Simulation summary

Q: What does r2SCAN+D3(BJ) give for C10H10Cl6IN2P [C2/m] (remark: without LO-TO splitting)?
A: The highest-frequency Γ mode without LO–TO splitting is 3217 cm^-1.

Task: estimate the r2SCAN+D3(BJ)-ATM result for RbCdInBr6 [P312] (remark: without LO-TO splitting).
Answer: highest-frequency Γ mode without LO–TO splitting 187 cm^-1

Q: What does r2SCAN give for MnInCr4Se8 [F-43m] (remark: without LO-TO splitting)?
A: The highest-frequency Γ mode without LO–TO splitting is 264 cm^-1.

Experimentally, ZnO (P63mc) has a highest zone-centre phonon of 552 cm⁻¹ (the silent B1 mode, at 10 K, by inelastic neutron scattering, on a single crystal).
Task: estimate the LDA result for rock-salt ZnO (-0.5% uniaxial strain along [001]) (remark: without LO-TO splitting).
Answer: highest-frequency Γ mode without LO–TO splitting 263 cm^-1

Q: What does EAM (force field) give for W5Mo4 [I4/mmm] (at 5 GPa) (remark: without LO-TO splitting)?
A: The highest-frequency Γ mode without LO–TO splitting is 259 cm^-1.

Task: estimate the r2SCAN+rVV10 result for MnS6F2 [C2/m] (remark: without LO-TO splitting).
Answer: highest-frequency Γ mode without LO–TO splitting 489 cm^-1

Q: What does PET-OMat-S (machine-learned potential) give for Cu4SnAs10 [R3m] (remark: without LO-TO splitting)?
A: The highest-frequency Γ mode without LO–TO splitting is 259 cm^-1.

Task: estimate the HSE06 result for Sr5Ga6O14 [P21/c] (remark: without LO-TO splitting).
Answer: highest-frequency Γ mode without LO–TO splitting 768 cm^-1

Task: estimate the r2SCAN+rVV10 result for CsYZnSe3 [Cmcm] (remark: without LO-TO splitting).
Answer: highest-frequency Γ mode without LO–TO splitting 240 cm^-1

Task: estimate the SevenNet-0+D3(BJ) (machine-learned potential) result for ScAl3P4S12Se4 [P1] (remark: without LO-TO splitting).
Answer: highest-frequency Γ mode without LO–TO splitting 530 cm^-1

Task: estimate the SevenNet-l3i5 (machine-learned potential) result for Ir5Pt [Cmmm] (remark: without LO-TO splitting).
Answer: highest-frequency Γ mode without LO–TO splitting 183 cm^-1

Q: What does SevenNet-0 (machine-learned potential) give for CaZn2GeSi [I-4m2] (remark: without LO-TO splitting)?
A: The highest-frequency Γ mode without LO–TO splitting is 219 cm^-1.

Task: estimate the r2SCAN result for AlBAsSb [R3m] (remark: without LO-TO splitting).
Answer: highest-frequency Γ mode without LO–TO splitting 557 cm^-1

Q: What does PBEsol give for Zr4N2SbS [P-6m2] (remark: without LO-TO splitting)?
A: The highest-frequency Γ mode without LO–TO splitting is 518 cm^-1.

Q: What does MACE-MPA-0 (machine-learned potential) give for Ta4W [R-3m] (remark: without LO-TO splitting)?
A: The highest-frequency Γ mode without LO–TO splitting is 154 cm^-1.

Q: What does r2SCAN give for NaMnP [P4/nmm] (remark: without LO-TO splitting)?
A: The highest-frequency Γ mode without LO–TO splitting is 317 cm^-1.

Q: What does r2SCAN give for Rb2S2O3·H2O [C2/m] (remark: has imaginary modes; without LO-TO splitting)?
A: The highest-frequency Γ mode without LO–TO splitting is 3775 cm^-1.

Task: estimate the EAM (force field) result for Ta2WNi [P4/mmm] (remark: without LO-TO splitting).
Answer: highest-frequency Γ mode without LO–TO splitting 213 cm^-1

Q: What does PBEsol give for MgSeO4 [I-4] (remark: without LO-TO splitting)?
A: The highest-frequency Γ mode without LO–TO splitting is 881 cm^-1.

Task: estimate the rVV10 result for As4Te3 [R-3m] (at 1.5 GPa) (remark: without LO-TO splitting).
Answer: highest-frequency Γ mode without LO–TO splitting 216 cm^-1

Task: estimate the PET-OMat-S (machine-learned potential) result for BaCu2As2 [P4/nmm] (remark: without LO-TO splitting).
Answer: highest-frequency Γ mode without LO–TO splitting 182 cm^-1

Q: What does r2SCAN+U give for Fe3B7O14 [Cc] (remark: without LO-TO splitting)?
A: The highest-frequency Γ mode without LO–TO splitting is 1404 cm^-1.

Task: estimate the MACE-MPA-0 (machine-learned potential) result for AgAuGa2S8 [P-1] (remark: without LO-TO splitting).
Answer: highest-frequency Γ mode without LO–TO splitting 462 cm^-1

Task: estimate the PBEsol result for Zn3HgS3Te [Pmm2] (on the lattice of Cd3HgS3Te) (remark: without LO-TO splitting).
Answer: highest-frequency Γ mode without LO–TO splitting 240 cm^-1